When GaV$_4$Te$_8$ (#216) is calculated with r2SCAN+rVV10, the mass density is 6.32 g/cc. When Sm$_2$Pt$_3$Ge$_5$ (#72) is calculated with r2SCAN, the product of resistivity and electron mean free path along the least favourable axis is 49.8 ×10⁻¹⁶ Ω m². When Pd$_7$Au$_5$ (#12) is calculated with r2SCAN+rVV10, the average volume per atom is 15.8 Å^3/atom. We ran r2SCAN shifted to the HSE06 gap on CsRbCuF$_4$ (#63) and found that its refractive index n along [100] at λ = 589 nm is 1.56, its n$_b$(589 nm) is 1.52 and its RI at 589 nm (along c) is 1.56. When L12 CrPt$_3$ is calculated with r2SCAN (remark: the magnetic order is undecided), the maximum local magnetic moment is 3.14 Bohr magnetons, the saturation magnetization is 0.00 T, the absolute spin polarisation at the Fermi level is 0.00 % and the energy gain of the FM state over the most stable alternative spin configuration is -3 meV per magnetic atom. Experiment gives CrPt3 (Pm-3m) an ordered moment of 2.88 μB (for Cr, polarized neutron diffraction) and a saturation moment per atom of 0.545 μB (Cu3Au type, 0 K, ordered state). We ran PBE0 on an interstitial sodium atom adjacent to hafnium replacing silicon in alpha-quartz silica (#154) and found that its E$_{bind}$ for (Hf$_{\mathrm{Si}}$–Na$_{\mathrm{i}}$)[+] formed from Hf$_{\mathrm{Si}}$[0] + Na$_{\mathrm{i}}$[+] (isolated defects minus complex) is 0.21 eV. When Cr$_3$C (#62) is calculated with r2SCAN, the ω$_p$ is 2.46 eV, the square root of the mean-square Fermi velocity is 1.98 ×10⁵ m/s, the ρ·λ is 17.3 ×10⁻¹⁶ Ω m², the lowest plasma frequency ω$_p$ is 2.22 eV, the maximum Drude plasma frequency is 2.66 eV and the ρ × λ (best axis) is 15.4 ×10⁻¹⁶ Ω m². When Hg$_3$ZnS$_2$Te$_2$ (#25) is calculated with PBEsol, the ΔE$_f$ is -0.24 eV per atom. We ran r2SCAN on Rb$_2$Hg$_3$ZnF$_{12}$ (#166) and found that its V$_{zz}$ at the Rb nucleus is -1.36 ×10²¹ V/m², its electric field gradient asymmetry η at the rubidium nucleus is 0.00, its magnitude of the Rb quadrupole coupling constant is 4.38 MHz, its highest-frequency Rb NQR line is 2.19 MHz, its V$_{zz}$ at the Zn nucleus is -0.43 ×10²¹ V/m² and its electric field gradient asymmetry η at the zinc nucleus is 0.00. When MgScCuSn (#216) (in the MgScPdSn lattice) is calculated with r2SCAN, the lowest zone-center optical phonon frequency (negative if imaginary) is 76.58 cm^-1 and the electronic mean free path ℓ at 300 K is 6.753 nm. We ran r2SCAN+rVV10 on KTaO$_3$(110) with an A15 W(110) overlayer (remark: this method failed a lab check: work of separation) and found that its work of separation (WoS) is 1.92 J/m2. When Sr$_2$AgAu$_3$Sb$_4$ (#115) is calculated with r2SCAN+rVV10, the number of 4d electrons per silver atom in filled states is 9.9, the E$_F$-referenced center of mass of the occupied Ag 4d partial DOS is -5.16 eV, the number of 5d electrons per gold atom in filled states is 9.7, the E$_F$-referenced center of mass of the occupied Au 5d partial DOS is -5.13 eV, the number of 5s electrons per antimony atom in filled states is 1.8 and the E$_F$-referenced center of mass of the occupied Sb 5s partial DOS is -9.67 eV. When positive charge carriers (holes) in ZnInGeAs$_3$ (#8) is calculated with r2SCAN with spin–orbit coupling (remark: The undoped crystal's own electrons and holes change the coefficient by 10 μV/K or more up to 10¹⁹ per cm³ at 300 K, up to 10¹⁹ at 600 K and up to 10²⁰ at 900 K, and the second set's often at heavier doping and lower temperature too. Those values, of which some even have their sign reversed, hang on the gap, and on giving electrons and holes the same relaxation time. r2SCAN usually makes a gap too narrow. HSE06 gives these bands a gap of 0.25 eV), the Seebeck coefficient α for a doping density of 1e+18/cm³ at 900 K is -57 uV/K, the Seebeck coefficient α for a doping density of 1e+19/cm³ at 900 K is -18 uV/K, the Seebeck coefficient α for a doping density of 1e+20/cm³ at 900 K is 158 uV/K and the Seebeck coefficient α for a doping density of 1e+21/cm³ at 900 K is 91 uV/K. We ran r2SCAN on a neutral copper-site vacancy in ScCu$_2$O$_4$ (#88) (periodic cell with 28 atoms) and found that its average outward breathing displacement of the defect's nearest neighbours is 0.199 Å and its max. displacement of host atoms is 0.219 Å. When CsCuPS$_4$ (#140) is calculated with r2SCAN+rVV10, the electron effective mass is 3.40 m₀. We ran r2SCAN with HSE06 band edges on magnesium replacing scandium in Y$_2$ScN$_3$ (#164) (in the growth environment that most promotes this defect) and found that its ΔH$_f$ (E$_F$ = E$_{VBM}$ + E$_g$/2) is 1.05 eV.